Calculations on the (102) surface of Mg2CdZnSe4 in I-42m (ending in Mg2CdZnSe4 over Mg2CdZnSe4, from the bulk band edges) with HSE06 yield a surface ionization energy of 6.6 eV.

With HSE06, we obtain for an ordered GeSe0.75S0.25(100) slab in Pmn21 (terminated by Ge2Se2 over Ge2SeS, from the bulk band edges) a surface ionization energy of 4.8 eV.

Calculations on the (10-10) face of cadmoselite (CdSe) (terminated by CdSe over CdSe, from the bulk band edges) with r2SCAN+rVV10 yield a surface ionization energy of 6.0 eV. In experiments on CdSe (P63mc), the surface ionisation energy is 6.6 eV (photoemission threshold).

Calculations on the (100) surface of Ba4Bi2O in I4mm (5.2 Å film) with HSE06 yield a surface ionization energy of 2.4 eV.

With r2SCAN, we obtain for the (010) surface of InAlN2 in Pna21 (ending in N over InAl, from the bulk band edges) a surface ionization energy of 5.9 eV.

Calculations on an ordered PbZr0.25Ti0.75O3(310) slab in I4mm (terminated by a half-occupied layer of O over Pb, from the bulk band edges) with r2SCAN yield a surface ionization energy of 5.5 eV.

Calculations on a MgZnCoF6(10-10) slab in P-31c (terminated by ZnF2 (out of ZnCoF4) over CoF2 (out of ZnCoF4) and Mg2F4, from the bulk band edges) with HSE06 yield a surface ionization energy of 7.2 eV.

Calculations on an ordered ZnGeAs0.5P1.5(11-1) slab in C2 (terminated by ZnGeP2 over ZnGeAsP, from the bulk band edges) with HSE06 yield a surface ionization energy of 5.6 eV.

Calculations on a sheet of BiSb3SeTe5 in Cm (1 layer) with r2SCAN+D4 (remark: doubtful) yield a surface ionization energy of 5.1 eV.

With r2SCAN+U, we obtain for a KNiCl3(10-10) slab in P63cm (terminated by Cl over KNiCl, from the bulk band edges) a surface ionization energy of 7.4 eV.

Calculations on a Ca3Ti2O7(001) slab in I4/mmm (terminated by CaO over TiO2, from the bulk band edges) with HSE06 yield a surface ionization energy of 5.3 eV.

Calculations on a CsAgI2(201) slab in C2/c with r2SCAN yield a surface ionization energy of 5.5 eV.

Calculations on the (110) surface of C4H8CuN4O8 in C2/c (ending in O over H, from the bulk band edges) with HSE06 yield a surface ionization energy of 8.2 eV.

With r2SCAN, we obtain for an ilmenite-type MgSnO3(0001) slab in R-3 a surface ionization energy of 6.2 eV.

Calculations on a Sr2Ca2As2O(110) slab in I4/mmm (terminated by a half-occupied layer of Ca over Sr2As2O, from the bulk band edges) with HSE06 yield a surface ionization energy of 2.7 eV.

Calculations on a SrRuTaO6(11-22) slab in P312 (terminated by O over SrRuTaO4, from the bulk band edges) with HSE06 yield a surface ionization energy of 7.4 eV.